Simulation summary

When cubic ScMg in No. 221 (fixed MgAg cell) is calculated with DFT-PBEsol, the electronic density of states near the Fermi level (within about 0.2 eV) is 1.101 states/eV per atom and the mean carrier speed at the Fermi energy is 2.984 10⁵ m/s.
When tetragonal Al2W7 in No. 139 (treated as non-magnetic) is calculated with DFT-r2SCAN, the formation energy from the elements is 0.10 eV per atom.
When tetragonal magnesium germanium arsenide in No. 122 is calculated with DFT-HSE06, the calculated bandgap is 1.50 eV.
When BiB3O6 in R-3 is calculated with an optimally tuned hybrid (PBE-based, with a spin-orbit correction), the calculated difference between the minimum direct gap and the fundamental gap with the optimally tuned hybrid functional is 0.05 eV.
We ran rev-vdW-DF2 on monoclinic RuMnP2 in No. 11 (-3% (100) biaxial strain) and found that its electronic density of states near the Fermi level (within about 0.2 eV) is 0.409 states/eV per atom, its strain energy is 28.50 meV per atom and its avg. in-plane stress (+ = tension) is -12.97 GPa.
We ran DFT-PBEsol on tetragonal Pd2SrGe2 in No. 139 and found that its minimum optical phonon frequency ω_min at the Γ point (imaginary modes negative) is 69.02 cm-1.
When monoclinic Pr5Si3O12N in No. 6 is calculated with DFT-r2SCAN, the volume per atom is 13.7 Å^3/atom.
When trigonal Al2Ru3Ti in No. 164 is calculated with DFT-PBEsol, the electronic density of states near the Fermi level (within about 0.2 eV) is 0.597 states/eV per atom, the Hill-averaged shear modulus GH is 112.4 GPa, the polycrystalline Young's modulus (Hill) is 289.2 GPa, the elastic tensor component C11 is 379.9 GPa, the elastic tensor component C12 is 149.6 GPa and the elastic tensor component C13 is 145.9 GPa.
We ran r²SCAN, harmonic on monoclinic HgSr2S3 in No. 12 (element: Sr) and found that its r2SCAN frequency of the lowest optical mode at Γ (imaginary modes shown as negative) is 51 cm-1, its maximum Γ-point phonon frequency ω_max (r²SCAN, no non-analytic term correction) is 382 cm-1, its softest cell-doubling zone-boundary phonon in r2SCAN (imaginary frequencies given as negative) is 8 cm-1, its largest imaginary phonon frequency (r2SCAN, given as negative, 0 if none) is 0 cm-1, its max. phonon freq. (r2SCAN) is 408 cm-1 and its average phonon frequency (r2SCAN) is 155 cm-1.
When aluminum nitride is calculated with r²SCAN+D3(BJ), the direction-averaged hole mass mh (harmonic mean) is 0.710 m_e.
When orthorhombic Hf2SrRaO6 in No. 63 is calculated with DFT-r2SCAN, the high-frequency relative permittivity is 4.25, the lowest Γ-point optical vibrational wavenumber is 54 cm-1, the max. Gamma-point phonon frequency (incl. LO/TO splitting) is 814 cm-1 and the mean polar phonon frequency is 84 cm-1.
We ran r²SCAN+D4 on triclinic Ga6CuSb7Te8Cl24 in No. 2 and found that its volume per atom is 30.5 Å^3/atom.
We ran DFT-r2SCAN on orthorhombic ZnAg2SiO4 in No. 21 and found that its volume per atom is 14.0 Å^3/atom. When ZnAg2SiO4 (Pc) is measured, the volume is 12.98 Å³/atom (diffraction).
We ran DFT-r2SCAN on Th3AlSi3H2 in P-62m and found that its volume per atom is 20.3 Å^3/atom.
We ran DFT-PBEsol on trigonal MoTaCO in No. 156 (fixed TaMoCN cell) and found that its electronic density of states near the Fermi level (within about 0.2 eV) is 0.511 states/eV per atom, its mean carrier speed at the Fermi energy is 4.097 10⁵ m/s, its ħω_p,c is 3.220 eV, its bulk resistivity × MFP, directional mean is 8.943 10⁻¹⁶ Ω m², its resistivity–mean free path product in the basal plane is 7.100 10⁻¹⁶ Ω m² and its bulk resistivity × MFP, c direction is 18.60 10⁻¹⁶ Ω m².
When α-quartz SiO2 in P3221 is calculated with DFT-r2SCAN, the conduction-band effective mass is 0.50 m_e. When SiO2 (amorphous) is measured, the electron mass is 0.5 m_e (film, tunnelling effective mass, thermally grown thin oxide, Fowler-Nordheim tunnelling).
When monoclinic Mn6Y2O9 in No. 12 is calculated with r²SCAN+U, the maximum local magnetic moment is 4.22 Bohr magnetons, the magnetic polarization J is 0.00 T and the energy gain of the FM state over the most stable alternative spin configuration is -49 meV per magnetic atom.
When a 2D sheet of trigonal germanium monohydride in No. 164 (3L) is calculated with PBE0@PBE, the E_vac − E_CBM is 3.00 eV.
We ran DFT-PBE on rhombohedral MnLiF3 in No. 161 and found that its volume per atom is 11.5 Å^3/atom.
We ran DFT-PBEsol on a (11-20)-oriented surface of trigonal ordered K0.5Li0.5NbSe2 in No. 164 (d_slab = 7.0 Å) (remark: doubtful: the gap is so narrow that the bands may be crossed or inverted) and found that its calculated minimum direct band gap is 0.070 eV.
When cubic PbPd3 in No. 221 is calculated with WC, the electronic density of states near the Fermi level (within about 0.2 eV) is 0.324 states/eV per atom and the mean carrier speed at the Fermi energy is 2.235 10⁵ m/s.
When La2Sc2Pb2C in I4/mmm is calculated with DFT (LDA), the calculated bandgap is 0.00 eV.
When trigonal InPb2Te3 in No. 164 is calculated with PBEsol with the coupling to phonons, the linear specific heat coefficient is 12.80 mJ/(mol K²).
When monoclinic MgGeI4 in No. 11 is calculated with r²SCAN+rVV10, the electron effective mass for density of states calculations is 1.97 m_e, the lightest principal electron mass is 0.24 m_e, the m*e along the heaviest axis is 6.33 m_e, the energy separation to the next conduction band at the CBM is 0.31 eV, the density of states effective mass of holes mdh is 4.64 m_e and the lowest hole effective mass in any crystal direction is 0.94 m_e.